DFT results

Within GGA-PBEsol, tetragonal Co2HfSi2 (I4/mmm) is found to have a mean linear thermal expansion coefficient at 300 K of 7.556 10⁻⁶/K, a mean Grüneisen parameter at 300 K of 1.699, a heat capacity at constant pressure at 300 K of 108.80 J/(mol K) and an entropy at 298.15 K of 120.15 J/(mol K).

rhombohedral CsIrCl6 (R-3) (element: Cs) was studied in a learned potential, harmonic, on a structure that the potential relaxed and DFT didn't, where its ratio of the lowest phonon gap's upper edge to its lower (1 if there is no gap) by a learned potential equals 1.35, its zero-point energy by a learned potential equals 30.8 meV per atom, its vibrational entropy at 298 K by a learned potential equals 303.2 J/(mol K), its mean frequency of Cs's vibrations by a learned potential equals 55 cm⁻¹ and its root-mean-square displacement of Cs along one axis at 298 K by a learned potential equals 0.171 Å.

rhombohedral NaLaMgTeO6 (R3) was studied in a learned potential, harmonic, on a structure that the potential relaxed and DFT didn't, where its ratio of the lowest phonon gap's upper edge to its lower (1 if there is no gap) by a learned potential equals 1.08, its zero-point energy by a learned potential equals 66.5 meV per atom and its vibrational entropy at 298 K by a learned potential equals 202 J/(mol K).

tetragonal In3P2Sb (I-4m2) was studied in GGA-PBEsol, where its lowest optical phonon at the zone centre (negative if imaginary) equals 38.97 cm⁻¹, its mean linear thermal expansion coefficient at 300 K equals 4.766 10⁻⁶/K, its mean Grüneisen parameter at 300 K equals 0.593, its heat capacity at constant pressure at 300 K equals 139.86 J/(mol K) and its entropy at 298.15 K equals 219.60 J/(mol K).

cubic Cu4Br3Cl (P-43m) was studied in GGA-PBEsol, where its mean linear thermal expansion coefficient at 300 K equals 9.830 10⁻⁶/K, its mean Grüneisen parameter at 300 K equals 0.881, its heat capacity at constant pressure at 300 K equals 193.76 J/(mol K) and its entropy at 298.15 K equals 346.64 J/(mol K).

Within PET-OMAD-S (machine-learned potential), trigonal BaAlSiH (P3m1) is found to have a lowest optical phonon at the zone centre (negative if imaginary) of 142.4 cm⁻¹, a mean linear thermal expansion coefficient at 300 K of 13.34 10⁻⁶/K, a thermal expansion coefficient across the c axis at 300 K of 7.612 10⁻⁶/K, a thermal expansion coefficient along the c axis at 300 K of 24.80 10⁻⁶/K, a mean Grüneisen parameter at 300 K of 1.233 and a heat capacity at constant pressure at 300 K of 75.08 J/(mol K).

defect chalcopyrite cadmium thioaluminate (CdAl2S4) (I-4) was studied in PET-OMAD-S (machine-learned potential), where its mean linear thermal expansion coefficient at 300 K equals 7.702 10⁻⁶/K, its mean Grüneisen parameter at 300 K equals 0.579, its heat capacity at constant pressure at 300 K equals 151.90 J/(mol K) and its entropy at 298.15 K equals 191.73 J/(mol K).

trigonal Sr2Y4As3 (P-3m1) (element: Sr) was studied in PBEsol, harmonic, where its ratio of the lowest phonon gap's upper edge to its lower (1 if there is no gap) by PBEsol equals 1.04, its zero-point energy by PBEsol equals 24.8 meV per atom, its vibrational entropy at 298 K by PBEsol equals 351.9 J/(mol K), its harmonic heat capacity at 298 K by PBEsol equals 216.0 J/(mol K), its mean frequency of Sr's vibrations by PBEsol equals 76 cm⁻¹ and its root-mean-square displacement of Sr along one axis at 298 K by PBEsol equals 0.138 Å.

Within PET-OMAD-S (machine-learned potential), NaCl-type thallium bromide (TlBr) is found to have a mean linear thermal expansion coefficient at 300 K of 31.54 10⁻⁶/K, a mean Grüneisen parameter at 300 K of 1.733, a heat capacity at constant pressure at 300 K of 52.02 J/(mol K) and an entropy at 298.15 K of 123.34 J/(mol K). Measurements on TlBr (B2, Pm-3m) find a heat capacity of 50.5 J/(mol K) (298.15 K). Measurements on TlBr (Pm-3m) find a Grüneisen parameter of 2.76 and a standard entropy of 120.5 J/(mol K) (298.15 K, evaluated compilation). Measurements on TlBr (cubic, Pm-3m) find a linear thermal expansion coefficient of 51 10⁻⁶/K (single crystal).

Within PET-OMAD-S (machine-learned potential), AlB2-type titanium diboride (TiB2) is found to have a mean linear thermal expansion coefficient at 300 K of 5.653 10⁻⁶/K, a mean Grüneisen parameter at 300 K of 1.393, a heat capacity at constant pressure at 300 K of 44.40 J/(mol K) and an entropy at 298.15 K of 27.669 J/(mol K). In experiments on it, the linear thermal expansion coefficient is 8 10⁻⁶/K, the heat capacity is 44.1 J/(mol K) (298 K) and the standard entropy is 28.49 J/(mol K) (AlB2 type, 298 K).

Within PET-OMat, harmonic (on a structure that the potential relaxed and DFT didn't), scheelite-type BaMoO4 (I41/a) is found to have a ratio of the lowest phonon gap's upper edge to its lower (1 if there is no gap) by a learned potential of 1.37, a zero-point energy by a learned potential of 59.0 meV per atom, a vibrational entropy at 298 K by a learned potential of 159.6 J/(mol K) and a harmonic heat capacity at 298 K by a learned potential of 118.8 J/(mol K). When it is measured, the standard entropy is 152.6 J/(mol K) (298.15 K, authors' earlier low-temperature heat capacity) and the heat capacity is 114.7 J/(mol K) (298 K).

Within GGA-PBEsol, scheelite-type lead molybdate (PbMoO4) is found to have a mean linear thermal expansion coefficient at 300 K of 15.77 10⁻⁶/K, a mean Grüneisen parameter at 300 K of 1.573, a heat capacity at constant pressure at 300 K of 120.66 J/(mol K) and an entropy at 298.15 K of 159.36 J/(mol K). Experimentally, it has a linear thermal expansion coefficient of 18.7 10⁻⁶/K (powder, 298 to 1173 K, high-temperature X-ray diffraction), a Grüneisen parameter of 1.393 (298 K, Hill average from single-crystal elastic constants, ultrasonic pulse), a heat capacity of 119.7 J/(mol K) (298.15 K, evaluated compilation) and a standard entropy of 166.1 J/(mol K) (298.15 K, evaluated compilation).

Within r2SCAN, quasi-harmonic to first order, at constant pressure, with the electrons' part, if any, BaSr (Pm-3m) is found to have a heat capacity at constant pressure at 300 K by r2SCAN of 52.8 J/(mol K).

monoclinic thallium indium diselenide (TlInSe2) (P2/m) was studied in a learned potential, harmonic, at constant volume, on a structure that the potential relaxed and DFT didn't, where its harmonic heat capacity at 298 K by a learned potential equals 97.6 J/(mol K).

Within a learned potential, harmonic, on a structure that the potential relaxed and DFT didn't, trigonal HgTlSi5As3 (P3m1) is found to have a ratio of the lowest phonon gap's upper edge to its lower (1 if there is no gap) by a learned potential of 1.25, a zero-point energy by a learned potential of 41.4 meV per atom and a vibrational entropy at 298 K by a learned potential of 341 J/(mol K).

Within PET-OMAD-S (machine-learned potential), hexagonal-diamond germanium (Ge) (pressure: 3 GPa) is found to have an entropy at 298.15 K of 32.51 J/(mol K). In the lab, Ge (phase not stated) at ambient pressure shows a standard entropy of 7.432 cal/(mol K) (298 K, crystalline).

Within PBEsol, harmonic, at constant volume, rhombohedral CaGeSe2 (R-3m) is found to have a harmonic heat capacity at 298 K by PBEsol of 96.4 J/(mol K).

Within GGA-PBEsol, rhombohedral RbYS2 (R-3m) is found to have a lowest optical phonon at the zone centre (negative if imaginary) of 77.97 cm⁻¹, a mean linear thermal expansion coefficient at 300 K of 14.39 10⁻⁶/K, a thermal expansion coefficient across the c axis at 300 K of 11.91 10⁻⁶/K, a thermal expansion coefficient along the c axis at 300 K of 19.34 10⁻⁶/K, a mean Grüneisen parameter at 300 K of 1.362 and a heat capacity at constant pressure at 300 K of 95.60 J/(mol K).

orthorhombic BaNi4Sb4 (Cmcm) (element: Ba) was studied in a learned potential, harmonic, on a structure that the potential relaxed and DFT didn't, where its ratio of the lowest phonon gap's upper edge to its lower (1 if there is no gap) by a learned potential equals 1, its zero-point energy by a learned potential equals 24.2 meV per atom, its vibrational entropy at 298 K by a learned potential equals 368.1 J/(mol K) and its mean frequency of Ba's vibrations by a learned potential equals 87 cm⁻¹.

Within PBEsol+DMFT at 600 K with a fixed double counting, orthorhombic BaCo4S4 (Cmmm) (double counting: fixed, kelvin: 600) is found to have a magnetic ions' share of the states at the poorer edge of the gap by DMFT, taken as 0 if there is no gap or a wide band sets it of 0.0 % and an electronic heat capacity coefficient by DMFT of 151.2 mJ/(mol K²).

filled skutterudite LaFe4P12 was studied in r2SCAN, quasi-harmonic to first order, at constant pressure, with the electrons' part, if any, where its heat capacity at constant pressure at 300 K by r2SCAN equals 362 J/(mol K).

rhombohedral thallium bismuth sulfide (TlBiS2) (R-3m) was studied in PET-OMAD-S (machine-learned potential), where its lowest optical phonon at the zone centre (negative if imaginary) equals 42.19 cm⁻¹, its mean linear thermal expansion coefficient at 300 K equals 24.32 10⁻⁶/K, its mean Grüneisen parameter at 300 K equals 2.030, its heat capacity at constant pressure at 300 K equals 100.72 J/(mol K) and its entropy at 298.15 K equals 181.36 J/(mol K).

Within GGA-PBEsol, antiperovskite MgCNi3 is found to have a lowest optical phonon at the zone centre (negative if imaginary) of 137.5 cm⁻¹, a mean linear thermal expansion coefficient at 300 K of 8.600 10⁻⁶/K, a mean Grüneisen parameter at 300 K of 1.508, a heat capacity at constant pressure at 300 K of 108.00 J/(mol K) and an entropy at 298.15 K of 132.85 J/(mol K).

cubic PdAsSe (P213) was studied in PET-OMAD-S (machine-learned potential), where its lowest optical phonon at the zone centre (negative if imaginary) equals 74.83 cm⁻¹, its mean linear thermal expansion coefficient at 300 K equals 8.717 10⁻⁶/K, its mean Grüneisen parameter at 300 K equals 1.284, its heat capacity at constant pressure at 300 K equals 71.82 J/(mol K) and its entropy at 298.15 K equals 104.19 J/(mol K).

half-Heusler ZrRhSb was studied in r2SCAN+rVV10, harmonic, at constant volume, where its harmonic heat capacity at 298 K by r2SCAN equals 70.5 J/(mol K).

Within PBEsol, harmonic, rock-salt TiN (Fm-3m) is found to have a ratio of the lowest phonon gap's upper edge to its lower (1 if there is no gap) by PBEsol of 1.69, a zero-point energy by PBEsol of 74.4 meV per atom and a vibrational entropy at 298 K by PBEsol of 29.6 J/(mol K). Experimentally, it has a standard entropy of 30.3 J/(mol K) (298 K).

Within a learned potential, harmonic, on a structure that the potential relaxed and DFT didn't, monoclinic lithium tungstate (Li2WO4) (C2/c) is found to have a zero-point energy by a learned potential of 75.1 meV per atom and a vibrational entropy at 298 K by a learned potential of 117.6 J/(mol K). Experimentally, Li2WO4 (trigonal, R-3) has a standard entropy of 113 J/(mol K).

Within r2SCAN, harmonic, PtS-type platinum(II) oxide (PtO) is found to have a vibrational entropy at 298 K by r2SCAN of 43.4 J/(mol K), a lowest phonon among the waves that double the cell (negative if imaginary) by r2SCAN of 48 cm⁻¹, a highest phonon at Γ without the LO shift by r2SCAN of 642 cm⁻¹, a mean phonon frequency by r2SCAN of 355 cm⁻¹, a zero-point energy by r2SCAN of 66.1 meV per atom and a most imaginary phonon (negative, or 0 if there is none) by r2SCAN of 0 cm⁻¹. Experiment gives it a highest zone-centre phonon of 657 cm⁻¹ (B1g, highest of Raman-active modes only, Raman scattering).

Within GGA-PBE, cubic sodium hydride (NaH) (Fm-3m) (remark: doubtful) is found to have a mean linear thermal expansion coefficient at 300 K of 37.42 10⁻⁶/K, a mean Grüneisen parameter at 300 K of 1.287, a heat capacity at constant pressure at 300 K of 36.14 J/(mol K) and an entropy at 298.15 K of 38.96 J/(mol K). When NaH (Fm-3m) is measured, the linear thermal expansion coefficient is 64 10⁻⁶/K (295 K, quoted from Handbook of Physical Quantities), the heat capacity is 36.39 J/(mol K) (298 K) and the standard entropy is 40.02 J/(mol K) (298 K).

Within a learned potential, harmonic, on a structure that the potential relaxed and DFT didn't, orthorhombic SrAg2SnSe4 (I222) (element: Sr) is found to have a ratio of the lowest phonon gap's upper edge to its lower (1 if there is no gap) by a learned potential of 1.15, a zero-point energy by a learned potential of 21.4 meV per atom, a vibrational entropy at 298 K by a learned potential of 362.4 J/(mol K), a mean frequency of Sr's vibrations by a learned potential of 82 cm⁻¹ and a root-mean-square displacement of Sr along one axis at 298 K by a learned potential of 0.149 Å.

trigonal silver aluminum sulfide (AgAlS2) (P3m1) was studied in harmonic phonons in HSE06 (as a correction to r2SCAN's), where its ratio of the lowest phonon gap's upper edge to its lower (1 if there is no gap) by HSE06 equals 1.00, its zero-point energy by HSE06 equals 39.8 meV per atom, its vibrational entropy at 298 K by HSE06 equals 132.8 J/(mol K) and its harmonic heat capacity at 298 K by HSE06 equals 89.2 J/(mol K).

triclinic LiNbH6Si2O10 (P1) was studied in a learned potential, harmonic, on a structure that the potential relaxed and DFT didn't, where its ratio of the lowest phonon gap's upper edge to its lower (1 if there is no gap) by a learned potential equals 1.01, its zero-point energy by a learned potential equals 155.4 meV per atom and its vibrational entropy at 298 K by a learned potential equals 280 J/(mol K).